Computed values

1. fluorite-type PtAl2 (Fm-3m): EAM (force field) C11 132.5 GPa, C12 112.3 GPa, C44 -21.97 GPa
2. HfRhIrSn (F-43m, #216): r2SCAN (remark: doubtful: the cell is unstable against strain in DFT) C11 149.8 GPa, C12 236.2 GPa, C44 76.93 GPa
3. hexagonal GaS: PBE (remark: from a calculation that gave no moduli) C11 92.2 GPa, C12 21.5 GPa, C13 0.8 GPa, C33 2.1 GPa, C44 0.3 GPa, C66 35.4 GPa; vs measured: C11 122 GPa (Brillouin scattering by Polian et al.), C12 33 GPa, C13 14.3 GPa (single crystal), C33 36 GPa, C44 8 GPa (295 K, ultrasound), C66 44.3 GPa (Brillouin scattering by Polian et al.)
4. AgLiCdO2 (P3m1): MACE-MPA-0 (machine-learned potential) (remark: doubtful: the cell is unstable against strain in DFT) C11 76.41 GPa, C12 74.83 GPa, C13 65.93 GPa, C33 128.7 GPa, C44 -9.40 GPa